First-principles data

When the Ti-In compound Ti7In4 (space group R-3m, No. 166) (+0.5% [0001] uniaxial strain) is calculated with MACE-MPA-0 (machine-learned potential), the V/N is 19.3 Å³/atom.
We ran PET-MAD-S 1.6 (machine-learned potential) on TiMoRu2 (space group P4/mmm) (+0.8% biaxial strain in the (100) plane) and found that its V/N is 14.7 Å³/atom.
We ran OFR2 on 2H-AgAlO2 (+2.25% [1-100] uniaxial strain) and found that its V/N is 11.1 Å³/atom. In the lab, unstrained AgAlO2 (P63/mmc) shows a volume of 11.09 Å³/atom (diffraction).
When Ni5S5O3 (space group Cm, No. 8) is calculated with GGA-PBEsol, the V/N is 12.8 Å³/atom.
We ran r2SCAN meta-GGA on PrNb3O9 (space group P21/c) and found that its V/N is 13.0 Å³/atom. When PrNb3O9 (P21/c) is measured, the volume is 12.84 Å³/atom (293 K, diffraction).
When MnPd5Al2 (space group I4/mmm) is calculated with r2SCAN meta-GGA, the V/N is 14.5 Å³/atom.
When Cu2Au2Sb (space group P4/mbm) is calculated with r2SCAN meta-GGA, the V/N is 16.8 Å³/atom.
When Bi4Ti3O12 (space group Aea2) is calculated with r2SCAN+rVV10, the V/N is 12.7 Å³/atom. Measurements on Bi4Ti3O12 (Fmmm) find a volume of 12.97 Å³/atom (diffraction).
When the V-Ir-Al compound V12IrAl3 (space group Pmmm, No. 47) is calculated with r2SCAN meta-GGA, the V/N is 13.6 Å³/atom.
We ran r2SCAN meta-GGA on LaRhGe (space group P21/c) and found that its V/N is 22.0 Å³/atom.
When HfMn2As2 (hafnium manganese arsenide) (space group I4/mmm, No. 139) (-1% isotropic strain within the (110) plane) is calculated with r2SCAN meta-GGA, the V/N is 14.6 Å³/atom.
We ran r2SCAN+rVV10 on Tl2HfBr2Cl4 (space group C2/m, No. 12) and found that its V/N is 28.6 Å³/atom.
When Be5Se2Te3 (space group I-4m2, No. 119) (under 12 GPa pressure) is calculated with sX-LDA, the V/N is 17.1 Å³/atom.
When Zr3TaSi4 (zirconium tantalum silicide) (space group Pm, No. 6) is calculated with HSE06 hybrid DFT, the V/N is 16.8 Å³/atom.
We ran r2SCAN+rVV10 on NaTaOCl4 (space group C2, No. 5) and found that its V/N is 22.2 Å³/atom.
We ran r2SCAN meta-GGA on NaLi2SbBr6 (space group R-3, No. 148) and found that its V/N is 28.7 Å³/atom.
When Ca3ZnO (calcium zinc oxide) (space group Pm-3m, No. 221) (+2% isotropic strain within the (110) plane) is calculated with GGA-PBEsol, the V/N is 22.3 Å³/atom.
We ran r2SCAN+SOC on the Ta-Mo compound Ta3Mo5 (space group P-4m2, No. 115) and found that its V/N is 16.4 Å³/atom.
When ScZrTi2Sb2 (scandium zirconium titanium antimonide) (space group I4mm, No. 107) is calculated with r2SCAN meta-GGA, the V/N is 20.9 Å³/atom.
When the Rh-Al compound Rh7Al (space group Fm-3m, No. 225) is calculated with r2SCAN meta-GGA, the V/N is 13.7 Å³/atom.
When CaY2Zn4Si4 (calcium yttrium zinc silicide) (space group Immm, No. 71) is calculated with r2SCAN meta-GGA, the V/N is 18.6 Å³/atom.
We ran BLYP on CaV2O6 (calcium vanadium oxide) (space group C2/m, No. 12) (remark: it relaxed far from the starting structure) and found that its V/N is 16.1 Å³/atom.
We ran revTPSS on Al2NP (space group R3m, No. 160) (under 10 GPa pressure) and found that its V/N is 13.9 Å³/atom.
When full-Heusler MnCo2Ge (-1.5% isotropic strain within the (001) plane) is calculated with PET-OMat-S (machine-learned potential), the V/N is 11.7 Å³/atom.